DFT results

Calculations on triclinic thallium antimony disulfide with r2SCAN+rVV10 yield a rigidity modulus of 11.2 GPa, a Young's modulus E of 29.4 GPa, a Poisson ratio of 0.31, a mass density of 6.06 g/cc, a hydrostatic bulk modulus of 25.7 GPa and a universal anisotropic index of 2.0. Experiment gives TlSbS2 (P-1) a density of 5.79 g/cm³ (weissbergite). Calculations on barium silver carbide (Ba<sub>5</sub>Ag<sub>6</sub>C<sub>32</sub>) (P2/m, No. 10) with r2SCAN+rVV10 yield a rigidity modulus of 60 GPa and a Young's modulus E of 148 GPa. Calculations on Ti3Ni2Ga (Fd-3m) with r²SCAN yield a rigidity modulus of 66 GPa and a Young's modulus E of 174 GPa. Calculations on PbAl2Si2O8 (C2/c) with r²SCAN yield a rigidity modulus of 28.4 GPa, a Young's modulus E of 75.6 GPa, a Poisson ratio of 0.33, a mass density of 4.12 g/cc, a hydrostatic bulk modulus of 72.7 GPa and a universal anisotropic index of 1.9. When it is measured, the bulk modulus is 76.4 GPa (monoclinic feldspar, single crystal, 300 K, single-crystal XRD in diamond-anvil cell). When PbAl2Si2O8 (triclinic lead feldspar) is measured, the density is 4.093 g/cm³. Calculations on TaNb intermetallic (Cmmm, No. 65) with r²SCAN yield a rigidity modulus of 48 GPa and a Young's modulus E of 132 GPa. With r²SCAN, we obtain for La2Co4InGe3 (P-4m2) a rigidity modulus of 51.5 GPa, a Young's modulus E of 129 GPa, a Poisson ratio of 0.25, a mass density of 7.64 g/cc, a hydrostatic bulk modulus of 86.8 GPa and a universal anisotropic index of 0.40. With r2SCAN+U, we obtain for Ba5Ho8Mn4O21 (I4/m) a rigidity modulus of 62.8 GPa, a Young's modulus E of 162 GPa, a Poisson ratio of 0.29, a mass density of 7.80 g/cc, a hydrostatic bulk modulus of 127 GPa and a universal anisotropic index of 0.41. With r²SCAN, we obtain for Sc4AlN2S (P-6m2) a rigidity modulus of 93.0 GPa, a Young's modulus E of 224 GPa, a Poisson ratio of 0.21, a mass density of 3.62 g/cc, a hydrostatic bulk modulus of 127 GPa and a universal anisotropic index of 0.00.